Calculated properties

Crystal, Space group, Case, Method, Remark, Highest zone-center phonon frequency [cm⁻¹], measured
Ba1 Cu2 Mg2, "I4/mmm, no. 139", -1.5% axial strain in the [001] direction, r2SCAN, without LO-TO splitting, 241, -
YbPdGa2, Cmcm, -, r2SCAN, without LO-TO splitting, 212, -
V4Co5As5, I-4, -, r2SCAN, without LO-TO splitting, 340, -
monoclinic wolframite-type copper tungstate, "P2/c, no. 13", -, r2SCAN, without LO-TO splitting, 912, "CuWO4 (P-1): highest zone-centre phonon = 905.9 cm⁻¹ (single crystal, Raman scattering)"